First-principles data

According to r2SCAN+rVV10 shifted to the HSE06 gap, LiBaSb [P63/mmc] has a calculated absorption onset relative to the band gap of 0.23 eV, a direct-transition absorption onset at α = 10 × 10⁴ cm⁻¹ of 2.05 eV, an absorption coefficient at 589 nm from direct transitions of 13 per μm and a theoretical maximum power conversion efficiency of a 0.5 μm thick solar cell from direct absorption of 25.3 %. According to r2SCAN, tetragonal Mo1 Ta1 Zr2 [#99] has a L* of 79, an a* value of 0.00, a yellowness (b*) of 1 and a C* of 1. At the r2SCAN with HSE06 band edges level, antisite Cd on the K sublattice in orthorhombic Cd1 K2 O2 [#60] (optimal growth conditions for forming the defect) (remark: further charges may be stable) shows a defect formation enthalpy with the Fermi energy at midgap of -0.14 eV. According to DD-r2SCANH, zinc-blende BP [F-43m] has a smallest vertical gap relative to the band gap Eg, both from DD-r2SCANH of 2.27 eV. According to r2SCAN, the (112) surface of tetragonal Hf2 Pd1 [#140] has a work function Φ of 4.1 eV. At the GFN1-xTB (tight binding) level, W [Fd-3m] shows a V/N of 18 Å³/atom. In experiments on W (Im-3m), the volume is 15.85 Å³/atom (diffraction). According to r2SCAN, orthorhombic Pd3 Pt1 Si4 Ti2 Zr2 [#42] has a harmonic average of the effective mass of holes over crystal directions of 0.665 m₀, a max. Γ phonon freq. (computed cell) of 341.1 cm^-1 and a mixing enthalpy with respect to P-4m2 ZrTiPt₂Si₂ and P-4m2 ZrTiPd₂Si₂ of 0.693 meV atom⁻¹. According to r2SCAN, orthorhombic S4 Sc6 Zn1 [#63] has a Drude plasma energy ħΩ_p of 2.44 eV, a Fermi velocity vF (rms) of 2.72 ×10⁵ m/s, a resistivity–mean free path product (ρλ) of 24.0 ×10⁻¹⁶ Ω m², a minimum plasma energy ħω_p of 2.13 eV, a maximum plasma energy ħω_p of 2.69 eV and a ρ0λ along the best axis of 19.4 ×10⁻¹⁶ Ω m². At the PET-OMat-S (machine-learned potential) level, tetragonal Cd1 Ge1 S2 [#123] shows a bulk modulus of 67 GPa. According to r2SCAN+rVV10, a trigonal Ta₂C(01-11)/hexagonal perovskite Ba₅Nb₄O₁₅(0001) junction has a shortest nearest-neighbor distance across the interface of 2.00 Å and a potential step due to the interface dipole of 2.41 eV. According to r2SCAN, a neutral Si vacancy in H-type La2Si2O7 [P-1] (site 2i at 0.23 0.4 0.61, Si-rich) has an E_f of 11.6 eV. At the r2SCAN+rVV10 level, rhombohedral Cs4 La3 Pu1 Te8 [#166] shows an occupation n_5p per Cs atom of 6.0, an occupied Cs 5p band centre relative to the VBM of -8.65 eV, an occupation n_5d per La atom of 1.8, an occupation n_4f per La atom of 0.2, an occupied La 4f band centre relative to the VBM of -1.04 eV and an occupation n_6d per Pu atom of 2.0.